First-principles data

r2SCAN predicts that CaLa2Pd4Ge3 (space group P-4m2) has a quadrupole coupling size (La) of 31.0 MHz and a highest NQR line (La) of 6.27 MHz.
r2SCAN+rVV10 predicts that AlPS4 (space group No. 14) has an elastic constant (C46) of -5.9 GPa.
r2SCAN+rVV10 gives InPS4 (space group No. 112) an electron density of states mass of 0.88 m_e, an effective density of conduction states at 300 K of 2.1e+19 per cm³, a distance to the next conduction band of 0.61 eV, a hole mass of 2.5 m_e, a hole density of states mass of 2.0 m_e and an effective density of valence states at 300 K of 7.3e+19 per cm³.
PET-OMat-S (machine-learned potential) predicts that ordered In0.25Ga0.75P0.25As0.75 (space group No. 156) has a volume of 24.5 Å³ per atom.
HSE06 gives BaP3 (space group No. 12) a calculated band gap of 0.95 eV.
r2SCAN+rVV10 with HSE06 band edges gives Sn on Bi's site in BiInS3 (space group P21/m) (in the growth that favours it most) (remark: further charges may be stable) a formation energy with Fermi level at valence band top (charge +1) of -0.76 eV, a formation energy with Fermi level at valence band top (charge 0) of 0.48 eV and a formation energy with Fermi level at valence band top (charge -1) of 1.52 eV.
HSE06 gives ordered Cd0.25Hg0.25Zn0.5Se0.125S0.875 (space group No. 6) (+3% [010]/[001] shear strain) a calculated smallest direct gap of 1.725 eV.
r2SCAN+rVV10 gives BaAg3Sb2 (space group No. 12) a states at Fermi level with spin-orbit coupling of 0.22 per eV per atom.
r2SCAN+rVV10 with HSE06 band edges predicts that I-42d ZnGeAs2(100) on Fd-3m Si(100), fit 2 (remark: this method missed its lab check) has a valence offset (film less substrate) of 0.38 eV and a conduction offset (film less substrate) of 0.29 eV.
r2SCAN gives TiNiAg (space group No. 107) a unscreened plasma energy of free electrons of 3.71 eV, a least unscreened plasma energy over polarisations of 2.49 eV, a lowest plasmon of 11.83 eV, a sunlight absorbed by an opaque piece of 48 %, a daylight through a 10 nm film of 19 % and a width of hyperbolic range of 0.08 eV.
r2SCAN+rVV10 gives Mg2CdSeS2 (space group No. 36) (temp. 300 K) a median free path (heat carriers) of 130 nm, a median speed (heat carriers) of 2.1 km/s and a median lifetime (heat carriers) of 61 ps.
r2SCAN+D3(BJ) gives ordered InSbS1.5Se1.5 (space group No. 160) (ε_biax = +1% in the (0001) plane) a lowest optical phonon at the zone centre (negative if imaginary) of 18.47 cm⁻¹.
r2SCAN+rVV10 gives Ba3Sn4Bi4 (space group No. 71) a mean interband ε2 from 800 to 2500 nm of 25.
r2SCAN+SOC gives CuHgInTe3 (space group No. 8) (remark: The undoped crystal's own electrons and holes change the coefficient by 10 μV/K or more up to 10¹⁹ per cm³ at 300 K, up to 10¹⁹ at 600 K and up to 10²⁰ at 900 K, and the second set's often at heavier doping and lower temperature too. Those values, of which some even have their sign reversed, hang on the gap, and on giving electrons and holes the same relaxation time. r2SCAN usually makes a gap too narrow. HSE06 gives these bands a gap of 0.34 eV) a undoped conductivity over relaxation time (300 K) of 0.38 ×10¹⁸ per Ω m s, a undoped conductivity over relaxation time (600 K) of 1.1 ×10¹⁸ per Ω m s and a undoped conductivity over relaxation time (900 K) of 2.2 ×10¹⁸ per Ω m s.
r2SCAN+rVV10 with HSE06 band edges gives the Be_Al defect in MgAl2S4 (space group No. 166) (remark: further charges may be stable) an emission width at 300 K (electron capture at charge 0) of 0.44 eV.
r2SCAN gives ThCr2Si2-type BaCo2As2 (space group No. 139) a largest spin moment within a sphere of 1.12 μB.
MACE-MPA-0 (machine-learned potential) gives Hf6Ga2B (space group No. 123) a bulk modulus of 124 GPa.
r2SCAN+rVV10 gives the RuO2(100)/Nb3Sn(110) interface a work of separation of 6.55 J/m², a shortest distance across of 1.97 Å and a contact potential of 2.08 eV.
r2SCAN gives Ta2Rh2GaSb (space group No. 122) an energy above hull of 21 meV/atom, a cohesive energy of 5.92 eV/atom, a density of 11.35 g/cm³ and a formation energy with spin-orbit coupling of -0.556 eV/atom.
optB86b-vdW gives Ru7Rh2Ni (space group P3m1) (-4.5% biaxial strain in the (0001) plane) a density of states within about 0.2 eV of the Fermi level of 0.993 states/eV per atom.
r2SCAN gives LaIrSi (space group No. 129) an electrons per atom (filled shells, Si 3p) of 2.7 and a band centre from the valence band top (filled shells, Si 3p) of -3.73 eV.
r2SCAN+rVV10 gives Cs3Pb2CdBr9 (space group No. 164) a field gradient Vzz (Pb) of -0.51 ×10²¹ V/m², a field gradient's asymmetry (Pb) of 0.00, a field gradient Vzz (Cd) of 0.035 ×10²¹ V/m² and a field gradient's asymmetry (Cd) of 0.00.
r2SCAN predicts that LaCuAlGe2 (space group I-4m2) has an electrons per atom (filled shells, Al 3p) of 2.0, a band centre from the Fermi level (filled shells, Al 3p) of -4.76 eV, an electrons per atom (filled shells, Ge 4s) of 1.3, a band centre from the Fermi level (filled shells, Ge 4s) of -8.93 eV, an electrons per atom (filled shells, Ge 4p) of 3.0 and a band centre from the Fermi level (filled shells, Ge 4p) of -3.38 eV.
r2SCAN predicts that PbTiO3 (space group Imma) has a gap slope with pressure of -9.8 meV/GPa, a calculated gap slope with log volume of 1.88 eV, a calculated least direct gap slope with log volume of 1.95 eV and a hydrostatic bulk modulus of 192 GPa. In the lab, PbTiO3 (tetragonal perovskite, P4mm) shows a bulk modulus of 88 GPa (single crystal, Brillouin light scattering).
r2SCAN gives TaNi9Ga2 (space group P4/mmm) a quadrupole coupling size (Ga) of 1.36 MHz and a highest NQR line (Ga) of 0.682 MHz.
EAM (force field) gives MoCu2Al (space group No. 10) (remark: without LO-TO splitting) a highest zone-center phonon frequency of 286 cm⁻¹.
r2SCAN predicts that BaCu2Ge2 (space group No. 129) has an electrons per atom (filled shells, Ba 5p) of 6.0, a band centre from the Fermi level (filled shells, Ba 5p) of -13.07 eV, an electrons per atom (filled shells, Cu 3d) of 9.7, a band centre from the Fermi level (filled shells, Cu 3d) of -3.13 eV, an electrons per atom (filled shells, Ge 4s) of 1.7 and a band centre from the Fermi level (filled shells, Ge 4s) of -8.21 eV.
PBEsol gives B2 NiAl a shear modulus of 80 GPa and a Young's modulus of 208 GPa. As measured, it has a shear modulus of 71.5 GPa (polycrystal, 295 K) and a Young's modulus of 188 GPa (polycrystal, 298 K).
HSE06+D3 gives a sheet of SiS (space group No. 36) (1L) a cleavage energy of 0.18 J/m².
r2SCAN predicts that Sc3Ru2Si3 (space group Cmcm) has a colour CIELAB (L*) of 72, a colour CIELAB (a*) of 0.00, a colour CIELAB (b*) of -2 and a colour CIELAB (C*) of 2.
r2SCAN gives HfTi2NiRh2Al3 (space group No. 38) a plasma frequency of 1.54 eV, a rms Fermi velocity of 2.69 ×10⁵ m/s, a resistivity times mean free path of 58.1 ×10⁻¹⁶ Ω m², a lowest plasma frequency of 0.81 eV, a highest plasma frequency of 2.38 eV and a resistivity times mean free path along best axis of 25.2 ×10⁻¹⁶ Ω m².
r2SCAN+rVV10 gives the MgO(100)/Bi2Se3O10(11-1) interface a work of separation of 0.57 J/m², a shortest distance across of 2.04 Å and an interface dipole of -0.63 eV.